Computed values

Crystal	Space group	Case	Theory	Remark	Result	experiment
Ba₃SiO	Imma, no. 74	holes	r²SCAN with spin–orbit coupling	The undoped crystal's own electrons and holes change the coefficient by 10 μV/K or more up to 10¹⁸ per cm³ at 300 K, up to 10¹⁹ at 600 K and up to 10²⁰ at 900 K, and the second set's often at heavier doping and lower temperature too. Those values hang on the gap, and on giving electrons and holes the same relaxation time. r2SCAN usually makes a gap too narrow. HSE06 gives these bands a gap of 0.34 eV	S (600 K, doping 1e+18 cm⁻³) 47 uV/K; S (600 K, doping 1e+19 cm⁻³) 240 uV/K; S (600 K, doping 1e+20 cm⁻³) 184 uV/K; S (600 K, doping 1e+21 cm⁻³) 97 uV/K	-
C₁₄H₆CoKN₂O₈	I4₁/a, no. 88	-	r²SCAN+rVV10	-	magnitude of C_Q(Co) 92.9 MHz; highest ν_NQR(Co) 19.9 MHz; zz component of the N electric-field-gradient tensor in its principal axis system -5.05 ×10²¹ V/m²; EFG asymmetry (N) 0.22; magnitude of C_Q(N) 2.50 MHz; highest ν_NQR(N) 2.01 MHz	-
Mg₃₀MnFeO₃₂	P4/mmm, no. 123	-	r²SCAN+U	-	zz component of the Mn electric-field-gradient tensor in its principal axis system 0.63 ×10²¹ V/m²; EFG asymmetry (Mn) 0.00; magnitude of C_Q(Mn) 5.05 MHz; highest ν_NQR(Mn) 1.52 MHz; zz component of the Fe electric-field-gradient tensor in its principal axis system 15.9 ×10²¹ V/m²; EFG asymmetry (Fe) 0.00	-
In₂Ti₂O₇	C2/m, no. 12	biaxially strained by -3% in the (001) plane	MACE-MPA-0 (machine-learned potential)	-	lowest optical phonon frequency at Γ (imaginary shown as negative) 93.11 cm⁻¹	-
Mn₂TeS₆	C2/m, no. 12	-	r²SCAN+rVV10	-	size of the spin moment per manganese atom with spin-orbit interaction included 2.94 Bohr magnetons	-
Co2CrRh3S8	R-3m	-	r²SCAN+rVV10	the magnetic order is undecided	maximum on-site magnetic moment 2.67 Bohr magnetons; spontaneous magnetization 0.15 T; energy of the lowest non-ferromagnetic order relative to the ferromagnetic state -83 meV per magnetic atom	-
YGa2	P6/mmm	-	r2SCAN	-	nearest-neighbour Ga–Ga distance 2.41 Å; Y–Ga nearest-neighbor distance 3.18 Å	-
AlSiTe	R3̄m, no. 166	-	rev-vdW-DF2	without LO-TO splitting	highest optical phonon frequency at Γ 472 cm⁻¹	-
Ta₅N₆ (101̄0) (P6₃/mcm) with a Nb₃Ge (100) (Pm3̄n) overlayer	-	-	r²SCAN+rVV10	-	work of interfacial separation 4.74 J m⁻²; minimum interfacial distance 2.19 Å; ΔΦ (Nb₃Ge relative to Ta₅N₆) -0.33 eV	-
La₃BiSn₄O₁₄	R3̄m, no. 166	-	r2SCAN	-	hull distance 2 meV atom⁻¹; cohesive energy 5.56 eV atom⁻¹; crystallographic density D_x 7.18 g/cm^3; formation enthalpy with spin-orbit coupling -2.489 eV atom⁻¹	-
ScGeTe₄(010)	Cmc2₁, no. 36	-	the study of adsorption in HSE06 (starting from r²SCAN+rVV10's structures)	-	E_ads of CO (HSE06) -0.03 eV	-
V4Ru8Ga3Si	Pmmm	-1% uniaxial strain along [010]	r2SCAN	-	unit-cell parameter a 5.974 Å; cell parameter along the b axis 5.897 Å; c 5.992 Å; crystallographic density D_x 9.830 g/cm^3; ⟨d_NN⟩ 2.571 Å; shortest Si nearest-neighbour distance 2.563 Å	-
CaTa2O3(PO4)2	C2/c	holes	r²SCAN with spin–orbit coupling	-	S (300 K, doping 1e+18 cm⁻³) 650 uV/K; S (300 K, doping 1e+19 cm⁻³) 452 uV/K; S (300 K, doping 1e+20 cm⁻³) 257 uV/K; S (300 K, doping 1e+21 cm⁻³) 79 uV/K	-
Na3N	Pnma	-	r2SCAN	-	mean atomic volume 18 Å^3/atom	Na3N (Pm-3m): volume = 26.37 Å³/atom (293 K, diffraction)
Sr₄Pd₂In₃	C2/m, no. 12	-	r2SCAN	-	electron occupation of the 4d subshell per palladium atom 9.5; band center ε_4d − E_F of occupied Pd states -3.04 eV; electron occupation of the 5s subshell per indium atom 1.5; band center ε_5s − E_F of occupied In states -5.35 eV; electron occupation of the 5p subshell per indium atom 2.7; band center ε_5p − E_F of occupied In states -1.84 eV	-
CuI (101̄0) (P6₃mc)/ZnWO₄ (111) (P2/c) interface	-	-	r²SCAN+rVV10 with HSE06 band edges	-	valence-band offset (CuI minus ZnWO₄) 3.38 eV; conduction-band offset (CuI minus ZnWO₄) 1.62 eV	-